First-principles data

Calculations on CsNa2Sn3Sb3 [P3m1] with r²SCAN+rVV10 yield a net moment of 0.0 μB per atom.
Calculations on Ca3NpN4 [I4/mmm] with r2SCAN meta-GGA yield an energy above hull of 0.0 meV/atom, a cohesive energy of 5.14 eV/atom, a density of 5.90 g/cm³ and a formation energy with spin-orbit coupling of -1.434 eV/atom.
Calculations on Rb2SiI6 [Fm-3m] with r²SCAN+rVV10 yield a net moment of 0.0 μB per atom.
With r2SCAN meta-GGA, we obtain for Ba4Sn2F [I4/mmm] a computed band gap of 0.0 eV.
Calculations on PbZn16Hf15O48 [R3] with r2SCAN meta-GGA yield a density of 8.42 g/cm³, an energy above competing phases of 69 meV/atom and a cohesive energy of 5.99 eV/atom.
Calculations on MgPd2Al9 [I41/amd] with r2SCAN meta-GGA yield a unscreened plasma energy of free electrons of 3.86 eV, a least unscreened plasma energy over polarisations of 3.53 eV, a lowest plasmon of 15.92 eV, a plasmonic quality −ε1/ε2 at 633 nm of 0.58, a sunlight absorbed by an opaque piece of 26 % and a daylight through a 10 nm film of 13 %.
With TASK, we obtain for triclinic magnesium pyrovanadate ((001) in-plane biaxial strain of +3%) a computed smallest direct gap of 3.572 eV.
With DFT (PBE), we obtain for lithium copper vanadate (LiCuVO4) [Imma] a volume of 11 Å³ per atom. Experimentally, it has a volume of 10.29 Å³/atom (diffraction).
With DFT-LDA, we obtain for diamond (carbon) (remark: doubtful: it includes the strain energy of another functional's geometry) an energy relative to the C2/m structure of -181.7 meV/atom.
Calculations on Sc3Rh4As4 [Immm] with r2SCAN meta-GGA yield an electrons per atom (filled shells, Sc 3d) of 1.9, a band centre from the Fermi level (filled shells, Sc 3d) of -2.51 eV, an electrons per atom (filled shells, Rh 4d) of 8.3, a band centre from the Fermi level (filled shells, Rh 4d) of -2.99 eV, an electrons per atom (filled shells, As 4s) of 1.5 and a band centre from the Fermi level (filled shells, As 4s) of -12.29 eV.
With r2SCAN meta-GGA, we obtain for Y2Ni2Ga [Cmmm] an elastic constant (C44) of 39.4 GPa, an elastic constant (C55) of 53.8 GPa and an elastic constant (C66) of 55.1 GPa.
With r2SCAN meta-GGA, we obtain for RuPt2Al3 [P4/mmm] a mean Bader charge (Ru) of -2.22 e, a mean Bader charge (Pt) of -2.11 e and a mean Bader charge (Al) of 2.14 e.
With r2SCAN meta-GGA, we obtain for Au6InSn3 [Cmc21] a volume of 21 Å³ per atom.
With HSE06 hybrid DFT, we obtain for C on the O site in Sr20Ti20O60 glass (at.%) (remark: this method missed its lab check; a learned potential made the glass) a standard deviation over sites of the vertical level above valence band (charge +2 to +1) of 0.22 eV, a standard deviation over sites of the vertical level above valence band (charge +1 to +2) of 0.23 eV, a standard deviation over sites of the vertical level above valence band (charge +1 to 0) of 0.24 eV, a standard deviation over sites of the vertical level above valence band (charge 0 to +1) of 0.16 eV, a standard deviation over sites of the vertical level above valence band (charge -1 to 0) of 0.15 eV and a standard deviation over sites of the vertical level above valence band (charge -1 to -2) of 0.13 eV.
With r²SCAN+U and HSE06, we obtain for Sr3CuMnO6 [C2/c] a static permittivity of 13.
With r2SCAN meta-GGA, we obtain for MgPd5As2 [C2/m] a volume of 16 Å³ per atom.
With r2SCAN meta-GGA, we obtain for La4CoCu3 [Pmm2] a log moment slope with log volume of 1.95 and a hydrostatic bulk modulus of 47.6 GPa.
Calculations on Rb2AlNp3O12 [C2/m] with r²SCAN+U yield an energy of formation of -2.8 eV per atom.
With r2SCAN meta-GGA, we obtain for Sc5NiIn4 [P4/mmm] an electrons per atom (filled shells, In 5p) of 2.5 and a band centre from the Fermi level (filled shells, In 5p) of -2.57 eV.
Calculations on CdBeTe2 [Pna21] with r²SCAN+rVV10 yield a hydrostatic bulk modulus of 50.7 GPa.
Calculations on MgSnP2 [I-42d] (temperature: 600, bands: hse06, doping: 21) with Boltzmann transport at a constant relaxation time (r²SCAN's bands fitted to HSE06's, with spin-orbit coupling) yield a Seebeck coefficient with 10²¹ holes per cm³ at 600 K from the bands alone of 112 μV/K, a conductivity mass with 10²¹ holes per cm³ at 600 K of 0.78 mₑ, a complexity factor with 10²¹ holes per cm³ at 600 K of 4.3, a peak power factor with holes at 600 K for 10 fs of 45.7 μW/(cm K²), a peak power factor with holes at 600 K for 10 fs along the best axis of 48.1 μW/(cm K²) and a ratio of the best axis's peak power factor with holes at 600 K to the worst axis's at that doping of 1.1.
With r2SCAN meta-GGA, we obtain for Sc3Pt2CuIn3 [P-62m] a field gradient Vzz (Sc) of 2.98 ×10²¹ V/m², a field gradient's asymmetry (Sc) of 0.15, a quadrupole coupling size (Sc) of 15.8 MHz, a highest NQR line (Sc) of 3.39 MHz, a field gradient Vzz (Cu) of 3.85 ×10²¹ V/m² and a field gradient's asymmetry (Cu) of 0.00.
Calculations on a (110)-oriented surface of cubic SrNbO3 (terminated by 2 O over SrNbO) with r2SCAN meta-GGA yield a work function of 4.3 eV.
Calculations on Tl2TeCl4Br2 [I4/mmm] with DFT (PBEsol) yield a lowest optical phonon at the zone centre (negative if imaginary) of -51.72 cm⁻¹, a mean electronic relative permittivity of 4.973 and a long-wavelength refractive index (mean over directions) of 2.230.
With PET-OMat-S (machine-learned potential), we obtain for Zr5Mo [C2/m] (biaxially strained by +2.4% in the (001) plane, cell otherwise fixed) a lowest optical phonon at the zone centre (negative if imaginary) of 37.06 cm⁻¹.
Calculations on LaWC2 [Pnma] with r2SCAN meta-GGA yield a plasma frequency of 2.79 eV, a rms Fermi velocity of 4.04 ×10⁵ m/s, a resistivity times mean free path of 27.8 ×10⁻¹⁶ Ω m², a lowest plasma frequency of 2.41 eV, a highest plasma frequency of 3.02 eV and a resistivity times mean free path along best axis of 22.8 ×10⁻¹⁶ Ω m².
With r2SCAN meta-GGA, we obtain for Ba6PtIn2 [P21/c] an electrons outside the atoms per formula unit of 0.27.
Calculations on a (201)-oriented surface of Ba3LaTe4 [Cmmm] (terminated by Te over Ba3LaTe2) with r²SCAN+rVV10 yield an outer atoms move out from slab middle (Te) of -0.03 Å.
Calculations on C12H14N2O [P21] with r²SCAN+rVV10 yield an energy above hull of 169 meV/atom, a cohesive energy of 4.86 eV/atom and a density of 1.29 g/cm³.
Calculations on Nb2SiP [P4mm] with DFT (PBEsol) yield a bulk modulus of 163 GPa.
Calculations on the (110) surface of Cu2O [Cmcm] (ending in Cu over O) with r2SCAN meta-GGA yield a computed gap at face of 0.54 eV.
With r2SCAN meta-GGA, we obtain for CsKWO2F4 [Cm] a lowest optical phonon at the zone centre (negative if imaginary) of 54.44 cm⁻¹, a mean electronic relative permittivity of 2.444 and a long-wavelength refractive index (mean over directions) of 1.563.